Reported measurements

Task: give the experimental result for CsH3C3SN2O3 (P21/c, Z = 4, 298 K, diffraction).
Answer: conventional cell volume 707 Å³

Task: give the experimental result for C6H9O2N3 (P212121, Z = 4, 5 K, diffraction).
Answer: conventional cell volume 698 Å³

Task: give the experimental result for TiTe (NiAs type, P63/mmc, Z = 2).
Answer: conventional cell volume 81.61 Å³

Q: What conventional cell volume has been measured for ZnTe (F-43m, Z = 4, powder, X-ray diffraction)?
A: 227.1 Å³.

Q: What conventional cell volume has been measured for Sm2CuO4 (tetragonal, I4/mmm, 14 atoms per cell)?
A: 182.4 Å³.

Task: give the experimental result for NaF (villiaumite, Fm-3m, 8 atoms per cell).
Answer: conventional cell volume 98.55 Å³

Task: give the experimental result for Zn4B6O13 (I-43m, 46 atoms per cell, 5 K, diffraction).
Answer: conventional cell volume 417.3 Å³

Task: give the experimental result for MgTiO3 (ilmenite, R-3, hexagonal axes, Z = 6, 298 K).
Answer: conventional cell volume 307.1 Å³

Q: What conventional cell volume has been measured for Tb2Ti2O7 (cubic pyrochlore, Fd-3m, Z = 8, single crystal, 142 K, neutron Larmor diffraction)?
A: 1042 Å³.

Q: What conventional cell volume has been measured for MnSc2Se4 (spinel, Fd-3m, 56 atoms per cell)?
A: 1371 Å³.

Q: What conventional cell volume has been measured for KTe3O6F (R-3, hexagonal axes, Z = 6, diffraction)?
A: 1073 Å³.

Q: What conventional cell volume has been measured for Tb2S3 (Pnma, Z = 4, X-ray diffraction)?
A: 434.7 Å³.

Task: give the experimental result for AuSb2 (aurostibite, Pa-3, Z = 4).
Answer: conventional cell volume 295.3 Å³

Q: What conventional cell volume has been measured for CsSnBr3 (cubic perovskite, Pm-3m, Z = 1, 300 K, powder XRD)?
A: 195.4 Å³.

Task: give the experimental result for KErMo2O8 (Pbcn, 48 atoms per cell, 100 K, diffraction).
Answer: conventional cell volume 726.7 Å³

Task: give the experimental result for EuRhO3 (Pnma, 20 atoms per cell, 294 K, diffraction).
Answer: conventional cell volume 234.2 Å³

Task: give the experimental result for TmInNi4 (F-43m, 24 atoms per cell, diffraction).
Answer: conventional cell volume 342.1 Å³

Q: What conventional cell volume has been measured for KSnF3 (P-1, Z = 8, 293 K, diffraction)?
A: 760.2 Å³.

Q: What conventional cell volume has been measured for ZnSe (wurtzite, P63mc, 4 atoms per cell)?
A: 90.76 Å³.

Q: What conventional cell volume has been measured for LaCd (Pm-3m, Z = 1, diffraction)?
A: 59.32 Å³.

Q: What conventional cell volume has been measured for As2Pd (Pa-3, 12 atoms per cell, diffraction)?
A: 214.1 Å³.

Q: What conventional cell volume has been measured for C11H4F3NS (P-1, Z = 2, 150 K, diffraction)?
A: 462 Å³.

Task: give the experimental result for La3MnBi5 (P63/mcm, Z = 2, 193 K, X-ray diffraction).
Answer: conventional cell volume 530.2 Å³

Task: give the experimental result for PrScO3 (orthorhombic perovskite, Pnma, 20 atoms per cell, Pnma setting, powder X-ray diffraction).
Answer: conventional cell volume 260 Å³